Computed values

## Ba4Zn2In [R-3m, #166]
DFT-r2SCAN results
V/N: 40.6 Å3/atom

## AgAuZnSiS4 [I-4, #82], -1% biaxial strain in the (001) plane
DFT-HSE06 results
V/N: 20.6 Å3/atom

## MgAl4VO8 [R3m]
r2SCAN+U results
V/N: 9.6 Å3/atom

## cadmium antimonide [Pbca, #61]
r2SCAN+rVV10 results
V/N: 28.8 Å3/atom
measured: volume 28.46 Å³/atom (diffraction)

## HfMn3Co3Ru [R-3m]
DFT-r2SCAN results
V/N: 13.2 Å3/atom

## TiPt2Al [P4/mmm, #123]
DFT-r2SCAN results
V/N: 14.8 Å3/atom

## YZrZn10 [Pmmm]
DFT-r2SCAN results
V/N: 15.9 Å3/atom

## Ta2Si5C4Ge3 [R3m, #160], at 1 GPa
DFT-r2SCAN results
V/N: 14.5 Å3/atom

## CuSbSe [Pnma, #62]
r2SCAN+rVV10 results
V/N: 24.4 Å3/atom

## LiMgInO3 [Imm2, #44]
SevenNet-l3i5 (machine-learned potential) results
V/N: 10.6 Å3/atom

## Bi2ScS4Br [C2/m, #12]
r2SCAN+rVV10 results
V/N: 23.9 Å3/atom

## tungsten dinitride [Fd-3m, #227]
PET-OMAD-S (machine-learned potential) results
V/N: 25.9 Å3/atom
measured: WN2 (R-3m): volume 13.18 Å³/atom (diffraction)

## La4CuAu2Sb8 [I-42m, #121]
r2SCAN+rVV10 results
V/N: 27.1 Å3/atom

## Li3ClI2 [Imm2]
DFT-PBEsol results
V/N: 27.4 Å3/atom

## strontium zinc oxysulfide [Pbca, #61]
DFT-r2SCAN results
V/N: 19.5 Å3/atom

## CsCl-type magnesium oxide, at 16 GPa
DFT-PBEsol results
V/N: 8.3 Å3/atom
measured: MgO (Fm-3m) at ambient pressure: volume 9.28 Å³/atom (77 K, diffraction)